Computed values

compound & space group & system & method & result & measured \\
\hline
HgPd2Pt2S5 & C2/c & - & r²SCAN+rVV10 & volume 19.3 Å³ per atom & - \\
GaSb & - & +0.75% [111] uniaxial strain & PBE0 & calculated band gap 1.49 eV & unstrained GaSb (zinc blende, F-43m): band gap = 0.72 eV (300 K, optical absorption) \\